Ni2CuSb (Fm-3m) was studied in r2SCAN meta-GGA, where its 3d-projected local density of states at the Fermi level per eV per nickel atom equals 0.54, its 3d-projected local density of states at the Fermi level per eV per copper atom equals 0.12, its 5s-projected local density of states at the Fermi level per eV per antimony atom equals 0.058 and its 5p-projected local density of states at the Fermi level per eV per antimony atom equals 0.37.
Within r2SCAN meta-GGA, antiperovskite Nd₃InC is found to have a V/N of 27.0 Å3/atom. Experimentally, Nd3InC (Pm-3m) has a volume of 26.01 Å³/atom (diffraction).
Within r2SCAN+rVV10 shifted to the HSE06 gap, Rb3Ce3NpS8 (R-3m) is found to have a zero-frequency electronic refractive index of 2.05, a clamped-ion dielectric permittivity ε(∞) of 4.22, an optical constant n at 589 nm of 2.24, a birefringence in the long-wavelength limit of 0.223, a birefringence (λ = 589 nm) of 0.419 and a photon energy at which the direct absorption coefficient reaches 1 μm⁻¹ of 2.44 eV.
Within derived from HSE06, and from the study of self-trapping (r2SCAN, with the carrier's self-interaction removed), with any spin-orbit correction, Ba₃TiO₅ (I4/mcm) is found to have a theoretical separation of the self-trapped hole level from the CBM (any SOC correction included in the gap) of 2.90 eV.
Within r2SCAN+rVV10, C7H11N3O5 (P21) is found to have a K/G of 2.84, a compressional wave velocity of 3.87 km/s, a speed of sound (transverse waves) of 1.89 km/s, a Debye sound velocity vD of 2.13 km/s, a θD of 313 K and a minimum lattice thermal conductivity of 1.0 W/mK.
Within r2SCAN meta-GGA, Ra3Sc2IrO9 (P-3m1) is found to have an enthalpy of formation of -2.76 eV per atom.
potassium hydrogen phosphoramidate (P2₁/c) was studied in r2SCAN meta-GGA, where its N 2p PDOS per atom integrated over occupied states equals 4.3, its centroid of the occupied N 2p PDOS (E_VBM = 0) equals -6.21 eV, its H 1s PDOS per atom integrated over occupied states equals 0.5 and its centroid of the occupied H 1s PDOS (E_VBM = 0) equals -6.96 eV.
BaCu2BiSb (P4/nmm) was studied in r2SCAN+rVV10, where its average interband ε₂ between 800 and 2500 nm equals 15.
Within PET-OMAD-S (machine-learned potential), Nb₃Pd (Pm-3n) is found to have a Hill-averaged Poisson ratio of 0.329, an isotropic aggregate VP of 5.322 km/s, a transverse sound velocity vt of the polycrystalline aggregate of 2.685 km/s and an elastic-constant Debye temperature TD of 349.2 K.
A Fe atom occupying a Tb lattice site in TbBi₂O₄Br (P4/mmm) (under the most favorable growth conditions for the defect) was studied in r2SCAN with HSE06 band edges, where its formation energy (charge 0, Fermi level at VBM) equals 1.55 eV and its formation energy (charge -1, Fermi level at VBM) equals 3.72 eV.
La₂CoNi₂ (C2/m) was studied in r2SCAN meta-GGA, where its total magnetic moment per atom equals 0.00 μ_B/atom.
Within HSEsol+SOC, BaCu2In (R-3m) is found to have a theoretical energy gap of 0.00 eV.
Within r2SCAN meta-GGA, tribarium tungstate (P1) is found to have a shear modulus of 37.4 GPa, an E-modulus of 99.2 GPa, a Poisson's coefficient ν of 0.33, a density of 7.06 g/cm^3, an incompressibility K of 94.7 GPa and a Ranganathan–Ostoja-Starzewski anisotropy index of 0.17.
MnPu₂N₂Te₂ (C2/m) was studied in r2SCAN meta-GGA, where its mean Bader atomic volume of manganese equals 11.6 Å³, its mean Bader atomic volume of plutonium equals 19.2 Å³, its mean Bader atomic volume of nitrogen equals 12.8 Å³ and its mean Bader atomic volume of tellurium equals 33.9 Å³.
Within HSE06+D3, carbon diselenide (Pbcn) is found to have a theoretical minimum direct energy gap of 3.162 eV and a hole conductivity effective mass (directional harmonic mean) of 0.953 m0.
6H-Ba₃InRu₂O₉ was studied in HSE06 hybrid DFT, where its theoretical direct gap Eg^dir equals 1.65 eV.
Within r2SCAN+rVV10, Cu6As4S9 (P1) is found to have a density of 4.53 g/cm^3, an energy relative to competing phases of 30 meV/atom and a crystal binding energy relative to isolated atoms of 3.68 eV per atom. In experiments on it, the density is 4.46 g/cm³ (sinnerite, synthetic, calculated from cell, X-ray cell).
CaHgGa₂Cl₈ (R-3) was studied in r2SCAN+rVV10, where its convex hull distance ΔE_hull equals 51 meV/atom, its crystal binding energy relative to isolated atoms equals 3.22 eV per atom, its density equals 3.39 g/cm^3 and its formation energy with SOC equals -1.585 eV per atom.
BaSr2GaO (P4/mmm) was studied in r2SCAN+rVV10, where its principal EFG component Vzz at the O site equals -0.74 ×10²¹ V/m², its EFG asymmetry parameter η at the O site equals 0.12, its O quadrupolar coupling constant CQ (absolute value) equals 0.459 MHz and its highest NQR transition frequency for O equals 0.137 MHz.
Within r2SCAN meta-GGA, Lu₇Pd₂Te₂ (Imm2) is found to have a shear modulus of 33.7 GPa, an E-modulus of 87.2 GPa, a Poisson's coefficient ν of 0.29, a density of 10 g/cm^3, an incompressibility K of 69.9 GPa and a Ranganathan–Ostoja-Starzewski anisotropy index of 0.24.
CuYTe₂ (R3m) (using the CuInTe₂ cell parameters) was studied in evGW@r2SCAN, where its theoretical minimum direct energy gap equals 1.141 eV.
Co₂Al₂Ge (P-3m1) was studied in DFT (PBEsol), where its enthalpy of formation equals -0.45 eV per atom.
Mobile electrons in orthorhombic aluminium molybdate was studied in r2SCAN+SOC (remark: The electrons are so heavy that they may hop rather than move in bands, which the calculation assumes), where its peak relaxation-time-normalized power factor at 600 K equals 5.7 ×10¹⁰ W/(m K² s) and its peak relaxation-time-normalized power factor at 900 K equals 5.6 ×10¹⁰ W/(m K² s).
GdBi₂O₄Br (P4/mmm) was studied in r2SCAN meta-GGA, where its B0 equals 73 GPa.
TlAg₂CrF₈ (P2/m) was studied in r2SCAN+SOC, where its MAE/V equals 0.056 MJ/m³ and its E_MAE equals 0.064 meV per magnetic atom.
Ag₂ZnCoS₃ (C2) was studied in r2SCAN+rVV10, where its V/N equals 19.7 Å3/atom.
ferrous molybdate (P2/c) was studied in r2SCAN+U, where its Néel point equals 30 K, its magnetic transition temperature (MFA) equals 45 K, its Weiss temperature θW equals -12 K, its spin-wave bandwidth equals 9.8 meV, its max. magnon speed equals 2.9 km/s and its slowest magnon speed equals 0.45 km/s. Measurements on FeMoO4 (high-pressure modification (triclinically distorted NiWO4 type), P-1) find a Néel temperature of 45 K (magnetic susceptibility and Mössbauer).
Within r2SCAN meta-GGA, La₂Zn₆Si₃ (P-62m) is found to have an average QTAIM charge of La of 1.42 e, an average QTAIM charge of Zn of -0.02 e and an average QTAIM charge of Si of -0.91 e.
Rb4PbO4 (P-1) was studied in r2SCAN shifted to the HSE06 gap, where its n(589 nm) at 41° from c equals 1.81, its refractive index at 589 nm in a direction 6° from the b axis equals 1.83 and its real part of the refractive index at 589 nm with the electric field 40° off the a axis equals 1.86.
The (001) surface of Au3Ag2In (P2/m) (6.4 Å film) was studied in optB88-vdW (remark: doubtful: the k-mesh, or the interpolation on it, may be too coarse), where its density of states within about 0.2 eV of the Fermi energy equals 0.379 states/eV per atom.
Rb₂Te₂ (P-62m) was studied in r2SCAN+rVV10, where its vibrational contribution to the free energy at 50 K equals 10 meV/atom, its vibrational contribution to the free energy at 100 K equals -1 meV/atom, its vibrational contribution to the free energy at 200 K equals -41 meV/atom, its vibrational contribution to the free energy at 298 K equals -92 meV/atom, its vibrational contribution to the free energy at 600 K equals -294 meV/atom and its vibrational contribution to the free energy at 1000 K equals -622 meV/atom.
Within r2SCAN and r2SCAN+rVV10, Na₂B₂O₄(OH)₄·6H₂O (P-1) is found to have a clamped-ion dielectric permittivity ε(∞) of 2.23, an ionic part of the relative permittivity of 2.81, a refr. index of 1.49, an optical birefringence of 0.082, a sub-bandgap reflectance of 0.039 and an electronic polarizability of 19.3 Å³ per formula unit.